Computed values

Task: estimate the r2SCAN+U+rVV10 result for CsMoCl6 (space group #160).
Answer: mean Bader basin volume (Cs) 34.4 Å³, mean Bader basin volume (Mo) 11.2 Å³ and mean Bader basin volume (Cl) 31.1 Å³

Task: estimate the r2SCAN+U+rVV10 shifted to the HSE06 gap result for C2H14CuF8N2O4V2 (space group #2).
Answer: refractive index at 589 nm (at 14° from b) 1.52, refractive index at 589 nm (at 30° from a) 1.57 and refractive index at 589 nm (at 12° from c) 1.69

Q: What does r2SCAN give for YAcCu2Ge2 (space group #164)?
A: The absorption of a small sphere in water (400 to 700 nm) is 17 μm²/μm³ and the absorption of a small sphere in water (700 to 1350 nm) is 4.7 μm²/μm³.

Task: estimate the r2SCAN result for Mg2Rh3Sb2 (10-11) (space group #160) (outermost layer Mg, subsurface Rh, Sb, Rh, Mg and Rh).
Answer: work function 3.61 eV

Q: What does PBEsol+D3(BJ) give for MgO (shear strain of +1.5% between the [001] and [110] directions)?
A: The energy relative to the unstrained cell is 1.274 meV/atom and the shear stress is 2.271 GPa.

Q: What does r2SCAN+rVV10 give for BaHo2Te4 (space group #62)?
A: The volume is 34.8 Å³ per atom.
In the lab, it shows a volume of 34.70 Å³/atom (diffraction).

Task: estimate the r2SCAN+rVV10 result for CsRb3H4 (space group I4/mmm).
Answer: theoretical band gap 2.74 eV

Q: What does r2SCAN-L give for antiperovskite Lu3AlC?
A: The volume is 21.0 Å³ per atom.